First-principles data

GGA-PBEsol gives PbSr$_{3}$O$_{4}$ [Pm-3m] an E$_{form}$ of -2.4 eV/atom. GGA-PBEsol predicts that beta-Co$_{2}$As$_{2}$O$_{7}$ [C2/m] (at 5 GPa) has a V/N of 11 Å3/atom. Experimentally, Co2As2O7 (P-1) at ambient pressure has a volume of 11.81 Å³/atom (295 K, diffraction).